Calculated properties

formula  symmetry  case  method  result  observed
Li$_{3}$BrI$_{2}$  #44  -  G0W0+BSE  refractive index at λ = 589 nm from the Bethe–Salpeter equation 1.895  -
Rb2KWF6  Fm-3m  -  r2SCAN+U  spin splitting between the valence band edges 4.08 eV; energy separation between the spin-up and spin-down conduction band minima 0.27 eV  -
L12 TiPt$_{3}$  -  T = 300 K  r²SCAN  cutoff frequency for 50% of the phonon heat transport 82 cm-1; cutoff frequency for 90% of the phonon heat transport 194 cm-1  -
Sr$_{2}$UO$_{2}$N$_{2}$  #139  -  r²SCAN  zz component of the O electric-field-gradient tensor in its principal axis system -2.06 ×10²¹ V/m²; asymmetry parameter of the electric field gradient at O 0.00; magnitude of the O quadrupole coupling constant 1.27 MHz; highest NQR transition frequency for O 0.382 MHz; zz component of the N electric-field-gradient tensor in its principal axis system -0.95 ×10²¹ V/m²; asymmetry parameter of the electric field gradient at N 0.36  -
CsHg$_{3}$Cl$_{7}$  #12  -  r2SCAN + spin-orbit coupling  spin splitting of the valence band 0.00 meV; coefficient α of the SOC-induced valence-band spin splitting 0.00 eV Å; spin-splitting energy ΔE (CB) 0.00 meV; conduction-band spin-splitting coefficient α 0.00 eV Å  -
ordered K$_{0.5}$Li$_{0.5}$V$_{2}$O$_{4}$  #12  -  r2SCAN+U  magnetic moment 0.43 μ_B/atom  -
Y$_{4}$P$_{3}$Se  #139  -  HSE12s  density of states N(E) averaged over approximately E$_{F}$ ± 0.2 eV 0.183 states/eV per atom  -
NiCu2Zn  P4/mmm  -  r²SCAN  volume per atom 11.5 Å^3/atom  volume = 12.01 Å³/atom (diffraction)